DFT results

Mg2Ge3O8 (space group P63mc) | G0W0 with spin-orbit coupling | calculated bandgap 5.78 eV
orthorhombic Al4Pd2Y (space group No. 62) | r2SCAN | calculated bandgap 0.00 eV
chalcopyrite AgInSe2 (space group I-42d), on the r2SCAN+rVV10 structure | HSE06 | calculated bandgap 0.91 eV [measured: band gap 1.18 eV]
orthorhombic AsGa2P (space group No. 26) | r2SCAN | calculated bandgap 1.36 eV [measured: AsGa2P (alloy, F-43m): band gap 2.0 eV (300 K)]